Calculated properties

Th5Sb4As in R-3m by r2SCAN+rVV10 -> interband ε2 at 3 eV 13, interband ε2 at 5 eV 6.7
RbTaSBr4 in C2 by r2SCAN+rVV10 -> single-crystal elastic constant C46 0.8 GPa
GaAl2N3 in P4/nmm, 20 GPa by HSE06 -> theoretical band gap Eg 4.38 eV [measured: GaAl2N3 (alloy, P63mc): band gap = 4.87 eV (film, optical transmittance and reflectance)]
Ir9(NH3)2(AsS)9 in P2_1 by rev-vdW-DF2 -> theoretical difference between the minimum direct gap and the fundamental band gap of the freestanding monolayer 0.29 eV, depth of the highest occupied state below the vacuum level in an isolated layer 1.96 eV, vacuum level difference across the freestanding monolayer 0.00 eV, theoretical band gap increase from bulk to freestanding monolayer -0.37 eV, areal magnetization of an isolated monolayer 0 μB per nm²
YWN3 in C2/c, N antisite on the W site, under the most favorable growth conditions for the defect by r2SCAN with HSE06 band edges -> formation energy for EF in the middle of the band gap 6.56 eV
P4/mmm CoPt(101) on Fm-3m PbTe(111) by r2SCAN+rVV10 with HSE06 band edges (remark: this method failed a lab check: a barrier's change between two metals on one substrate) -> hole barrier height 0.887 eV
Cu2GaAlSe4 in I-4 by r2SCAN with spin–orbit coupling -> spin-orbit split-off energy 0.12 eV, spin splitting of the valence band 3 meV, α (VB spin splitting) 0.14 eV Å, spin-splitting energy ΔE (CB) 0.00 meV
Ta5Ge in Cmmm by r²SCAN -> average interband dielectric loss factor ε″ over the 800–2500 nm band 47
RbSb2 in C2/m, C substitutional on Sb, Wyckoff 4i, x = 0.1, y = 0, z = 0.61, growth conditions giving the defect its lowest formation energy by r2SCAN+rVV10 with HSE06 band edges -> formation energy for EF in the middle of the band gap 3.53 eV
Sn2O3 in C2/m by r2SCAN+rVV10 -> cell volume per atom 15.7 A^3/atom
Cs4ErY3Se8 in R-3m by r2SCAN+rVV10 -> valence-band separation Ev1 − Ev2 0.00 eV
CaSc2MoO6 in P1 by r2SCAN+U -> minimum molybdenum–oxygen bond distance d_min 2.01 angstrom, minimum scandium–oxygen bond distance d_min 2.03 angstrom, minimum calcium–oxygen bond distance d_min 2.24 angstrom
Ga3AlPAs3 in Pmm2, -0.75% uniaxial strain along [010] by r²SCAN -> E(ε) − E(0) 0.502 meV per atom, axial stress under uniaxial loading (tensile positive) -0.972 GPa
Ti2Mn3Ge in P6_3/mmc, (21-30) facet by r²SCAN -> surface energy γ 1.83 J/m²
CuSO4 in C2/c by r²SCAN -> cell volume per atom 12.8 A^3/atom [measured: CuSO4 (Pnma): volume = 11.30 Å³/atom (diffraction)]
ScHfSn in P4/nmm by r²SCAN -> rms Fermi velocity 3.75 10⁵ m/s, a-axis plasma energy ħω_p 3.26 eV, plasma frequency ωp along b 3.26 eV, unscreened plasma frequency along c 1.62 eV
La8CoNiIr2 in Cmmm by r²SCAN -> average La Bader charge 1.02 e, average Co Bader charge -1.84 e, average Ni Bader charge -1.79 e, average Ir Bader charge -2.25 e
Cs2LiFeH6 in P-3m1 by r²SCAN -> magnetic moment 0.00 μB per atom
Li3YAc2Se6 in C2/m by r2SCAN+rVV10 -> energy above the ground-state hull 26 meV per atom, cohesion energy 4.73 eV/atom, volumetric mass density 5.75 g/cm3, spin-orbit-corrected formation energy per atom -1.974 eV/atom
YPS4 in P2_1/c by r2SCAN+rVV10 -> yttrium electric field gradient (Vzz) -2.62 ×10²¹ V/m², asymmetry parameter η of the Y EFG tensor 0.84, phosphorus electric field gradient (Vzz) -1.94 ×10²¹ V/m², asymmetry parameter η of the P EFG tensor 0.57
Sb3AlAs4 in P3m1, on the lattice of In3AlAs4 by PBEsol -> lowest zone-center optical phonon frequency (negative if imaginary) -40.18 cm-1
YTa(PO4)2(SO4) in Cc by r²SCAN -> average electron effective mass 5.20 m0
La2Th3 in I4/mmm, (001) facet by r2SCAN+rVV10 -> surface energy γ 1.02 J/m²
NiSnSbO6 in C2/c by HSE06 -> theoretical band gap Eg 1.54 eV
film of hexagonal Cd(10-10) on orthorhombic LaAsTe(001) by r2SCAN+rVV10 with HSE06 band edges (remark: this method failed a lab check: a barrier's change between two metals on one substrate) -> electron barrier height 0.0775 eV, hole barrier height 0.378 eV
LaPdIn2Si in Imm2 by r²SCAN -> lowest zone-center optical phonon frequency (negative if imaginary) 27.01 cm-1
C12H22N10O8 in P-1 by r2SCAN with spin–orbit coupling -> spin splitting of the valence band 0.00 meV, α (VB spin splitting) 0.00 eV Å, spin-splitting energy ΔE (CB) 0.00 meV, CB spin-splitting coefficient α 0.00 eV Å
NiAuSnSb, (11-20)-oriented film, ~10 Å thick, indexed on the ordered crystal's axes, outermost Sn replaced by Ge by HSE06 -> D(E) averaged from about 0.2 eV below to about 0.2 eV above EF 0.404 states/eV per atom
ZrGa3 in I4/mmm by r²SCAN -> elastic shear modulus 82.4 GPa, Young's modulus 198 GPa, transverse contraction ratio 0.20, volumetric mass density 7.25 g/cm3, bulk modulus 109 GPa, universal anisotropy index A^U 0.41
Tb6RhBr10 in P-1 by r2SCAN+rVV10 -> minimum terbium–rhodium bond distance d_min 2.61 angstrom, minimum terbium–bromine bond distance d_min 2.79 angstrom
wolframite-type MgMoO4, N substitutional on O, 4g (0.24, 0.12, 0.6), in the defect's most favourable growth limit by r2SCAN with HSE06 band edges (remark: further charges may be stable) -> E_f(q = +3, EF = E_VBM) -1.40 eV, E_f(q = +2, EF = E_VBM) -0.08 eV, E_f(q = +1, EF = E_VBM) 1.74 eV, E_f(q = 0, EF = E_VBM) 3.62 eV, E_f(q = -1, EF = E_VBM) 5.33 eV
4H-SiC, Ni substitutional on C, Wyckoff position 2a (0, 0, 0.19) by HSE06 -> ZPL energy for hole capture by the +1 charge state 1.65 eV, lattice reorganization energy λ (h⁺ capture, initial q = +1) 0.72 eV, mean phonon energy ħω for hole capture at q = +1 53 meV, classical barrier for nonradiative hole capture in charge state +1 0.30 eV, luminescence band maximum for radiative capture of a hole by the defect with charge +1 0.93 eV, emission bandwidth at room temperature for hole capture by a center of charge +1 0.52 eV